Computed values

G₀W₀@r2SCAN gives CuSiO₃ in Pnma, No. 62 (start: r²SCAN) a band gap by G0W0 from r2SCAN of 3.31 eV, a least direct gap within one spin by G0W0 from r2SCAN of 3.60 eV, a splitting of the conduction edge between the spins by G0W0 from r2SCAN of 0.00 eV and a splitting of the valence edge between the spins by G0W0 from r2SCAN of 0.00 eV. Measurements on CuSiO3 (dehydrated dioptase, R-3) find a band gap of 3.52 eV (powder, 300 K, UV-VIS reflectance).